cubic TlMnCl3 was studied in PBE+U, where its spin moment of manganese equals 4.47 μ_B. In the lab, TlMnCl3 (phase not stated) shows an ordered moment of 4.7 μB (for Mn, 77 K).

Within PBE+D3, TbMnO3 (space group Pnma) (remark: 4f moments left out) is found to have a spin moment of manganese of 3.00 μ_B. Experiment gives it an ordered moment of 3.9 μB (single crystal, for Mn, 15 K, neutron diffraction).

Na2MnGe2Se6 (space group I4/mcm) was studied in r2SCANh, where its spin moment of manganese equals 4.39 μ_B.